1. Ba1 Co2 O4 in Cmc2₁, No. 36: r²SCAN+U calculated direct gap Eg^dir 1.44 eV
2. AgI2 in R-3m: HSE06 calculated direct gap Eg^dir 1.06 eV
3. LiLaTiO4 in I-4: HSE06 calculated direct gap Eg^dir 5.78 eV
4. Cs2I5Br in Pm: HSE06 calculated direct gap Eg^dir 3.08 eV, calculated density 3.40 g/cc, decomposition energy (negative if stable) 10 meV atom⁻¹
5. Rb2AgInF6 in C2/c: r2SCAN calculated direct gap Eg^dir 2.80 eV
6. Al1 Cs1 S2 in C2/c, No. 15: HSE06 calculated direct gap Eg^dir 4.54 eV
7. SnWO4 in C2/c: HSE06 calculated direct gap Eg^dir 3.81 eV, calculated density 6.56 g/cc, decomposition energy (negative if stable) 64 meV atom⁻¹; vs experiment: SnWO4 (β, cubic, P213): band gap = 2.6 eV
8. layered antiperovskite Li7O2Br3 in I4/mmm: r²SCAN+rVV10 calculated direct gap Eg^dir 5.58 eV
9. ordered SbI₁.₅Cl₁.₅ in R3, No. 146: HSE06 calculated direct gap Eg^dir 3.35 eV
10. Mo1 Nb1 O6 Sr2 in P1̄, No. 2: HSE06 calculated direct gap Eg^dir 1.68 eV, calculated density 5.92 g/cc
11. Bi1 Br1 O5 Te2 in P4/mmm, No. 123: r²SCAN+rVV10 calculated direct gap Eg^dir 1.42 eV
12. thallium gallium diselenide in I4/mcm, No. 140: HSE06 calculated direct gap Eg^dir 1.06 eV, calculated density 6.65 g/cc; vs experiment: density = 6.72 g/cm³ (TlSe type, high-pressure form II, directly measured density)
13. Al2 Mg1 Se4 in R3̄m, No. 166: PBE calculated direct gap Eg^dir 1.09 eV
14. ThNbSe2Br6 in C2/m: r²SCAN+D4 calculated direct gap Eg^dir 1.50 eV
15. chalcopyrite magnesium silicon phosphide in I4̄2d, No. 122: HSE06 calculated direct gap Eg^dir 1.97 eV; vs experiment: band gap = 2.03 eV (chalcopyrite, 298 K, pseudodirect, E perpendicular to c, photoconductivity)
16. Bi1 K1 Li6 O6 in R3̄m, No. 166: PBE calculated direct gap Eg^dir 1.56 eV
17. Ba2Mg(BO3)2 in R-3m: HSE06 calculated direct gap Eg^dir 6.61 eV
18. SrHgO2 in P63/mmc: HSE06 calculated direct gap Eg^dir 4.03 eV, calculated SOC-corrected band gap 4.01 eV, calculated density 6.52 g/cc, decomposition energy (negative if stable) -193 meV atom⁻¹
19. Mo1 Nb1 O6 Rb1 in R3m, No. 160: PBE calculated direct gap Eg^dir 2.22 eV
20. silver niobate in R3̄, No. 148: PBE0 calculated direct gap Eg^dir 4.68 eV, calculated density 6.04 g/cc; vs experiment: AgNbO3 (Pbcm): band gap = 2.8 eV (polycrystal, UV-vis absorption); AgNbO3 (phase not stated): density = 6.8 g/cm³ (theoretical (X-ray) density)
21. 1T-platinum disulfide: HSE06 calculated direct gap Eg^dir 1.62 eV
22. Ba2 Nb2 O9 Sr2 in P3̄m1, No. 164: r²SCANh calculated direct gap Eg^dir 4.35 eV, calculated density 5.63 g/cc, decomposition energy (negative if stable) 26 meV atom⁻¹
23. B2 Na2 O6 Zr1 in R3̄, No. 148: HSE06 calculated direct gap Eg^dir 6.46 eV
24. Bi1 P2 S6 Tl1 in P2₁, No. 4: r²SCAN+rVV10 calculated direct gap Eg^dir 2.08 eV; vs experiment: band gap = 1.81 eV (optical)